Compound & Space group & Case & Functional & Remark & Result & measured \\
\hline
monoclinic indium monoselenide & C2/m, monoclinic & sheet, 3-layer & PBE+D3(BJ) & - & cleavage energy 0.52 J/m² & - \\
ScRu$_2$Sb & Fm$\bar{3}$m, cubic & - & r2SCAN+rVV10 & - & density 9.68 g/cm³; cohesive energy 5.77 eV/atom; states at Fermi level 0.039 per eV per atom & - \\
LiCuTiBr$_6$ & P1, triclinic & - & HSE06 hybrid DFT & - & computed band gap 1.81 eV & - \\
rock-salt CaS & Fm-3m & +1% uniaxial strain along [001] & r2SCAN+rVV10 & doubtful & mean electron effective mass 0.42 electron masses & - \\
LiMnAs & P4/nmm, tetragonal & - & r2SCAN+rVV10 & - & density 4.23 g/cm³; cohesive energy 3.41 eV/atom & density = 4.02 g/cm³ (LiMnP type, measured density) \\
tin (Sn) & C2/m, monoclinic & - & DFT (PBE) & - & volume 36.0 Å³ per atom & Sn (I41/amd): volume = 27.06 Å³/atom (298 K, diffraction) \\
fluorite-type LaH2 & Fm-3m & -0.5% biaxial strain in the (001) plane & r2SCAN meta-GGA & - & resistivity times mean free path, ρλ (in the basal plane) 17.17 10⁻¹⁶ Ω m²; resistivity times mean free path, ρλ (along c) 17.47 10⁻¹⁶ Ω m²; energy relative to the unstrained cell 0.221 meV/atom; mean in-plane stress, positive in tension -0.473 GPa & - \\
NaMnGe$_2$O$_6$ & C2/c, monoclinic & - & r2SCAN+U+rVV10 & - & computed least direct gap 1.24 eV & - \\